Computed values

crystal & space group & functional & remark & formation energy per atom [eV per atom] & measured \\
\hline
monoclinic Ba4PtAu & C2/m & HSE06 & - & -0.61 & - \\
rhombohedral CaZrP2 & R-3m & HSE06 & doubtful: it includes the strain energy of another functional's geometry & -1.42 & - \\
monoclinic CaBiSe3 & C2/m & PET-OMAD-S (machine-learned potential) & - & -0.85 & - \\
monoclinic Rb2SrPb2Se4 & C2/m & r²SCAN+rVV10 & - & -1.25 & - \\
chalcopyrite AgInTe2 & - & HSE06 & - & -0.42 & formation enthalpy = -115.1 kJ/mol, or -0.2982 eV/atom (powder, 298 K, solid-state EMF at 420-489 K) \\
orthorhombic Rh2Si & Pnma & r²SCAN0 & - & -1.01 & - \\
monoclinic PbCuAs2O7 & P2_1/c & r²SCAN & - & -1.29 & - \\
type-IX clathrate Ba6Ge25 & - & revPBE+D3 & - & -0.33 & - \\
cubic Fr2PtCl6 & Fm-3m & r²SCAN+rVV10 & - & -1.56 & - \\
Pd2Te3 & R-3m & r²SCAN+rVV10 & - & -0.34 & - \\
cubic TiCoZnAl & F-43m & r²SCAN & - & -0.38 & - \\
SrPbO2 & P21/m & r²SCAN+rVV10 & - & -2.13 & - \\
cubic K6Na14MgTl18 & Pm-3 & r²SCAN & - & -0.20 & - \\
monoclinic InHOS & P2_1/m & r²SCAN+D4 & doubtful: it includes the strain energy of another functional's geometry & -1.17 & - \\
trigonal NaHgScBr6 & P-31c & r²SCAN+rVV10 & - & -1.42 & - \\
Ta4Co3 & P6/mmm & r²SCAN & - & -0.10 & - \\
V4AlSn & I422 & MACE-MPA-0 (machine-learned potential) & - & 0.22 & - \\
3C-GaP & - & vdW-DF2 & - & -0.42 & formation enthalpy = -24.4 kcal/mol (sphalerite, 298 K, dissociation pressure) \\
hexagonal SrIn2As2 & P6_3/mmc & PBE0 & - & -0.75 & - \\
hexagonal Ta2Co3Ge & P6_3/mmc & r²SCAN & - & -0.23 & - \\
B6P & Cmce & r²SCAN & - & -0.33 & B6P (R-3m): formation enthalpy = -0.19204 eV/atom (298 K, from white phosphorus; uncertainty up to 25 kcal/mol; assumed Debye temperature used, vapour equilibrium) \\
orthorhombic ordered Hf0.5Zr0.5Ta3Ge2 & Amm2 & PBEsol & - & -0.48 & - \\
theta-CuAl2 & I4/mcm & optB86b-vdW & - & -0.16 & formation enthalpy = -40.2 kJ/mol (θ) \\
tetragonal Fe2CoNiPd4P4 & I-42m & HSE06 & - & -0.42 & - \\
cubic Ru2Ge & Fm-3m & LDA & - & 0.29 & - \\
BaRh3Pb2 & P6/mmm & PBEsol & - & -0.22 & - \\
orthorhombic Na2Sn3O7 & Pnma & r²SCAN & - & -1.85 & - \\
orthorhombic HfZr3SiC2 & Cmcm & r²SCAN+SOC & doubtful: it includes the strain energy of another functional's geometry & -0.93 & - \\
rhombohedral NdSb5O12 & R-3m & r²SCAN & - & -1.86 & - \\
orthorhombic LiBiO2 & Pbcm & r²SCAN & - & -1.51 & - \\
monoclinic Ba5Hg & C2/m & r²SCAN & - & -0.20 & - \\
Ca2Mg3Cu2 & C2/m & r²SCAN & - & -0.11 & - \\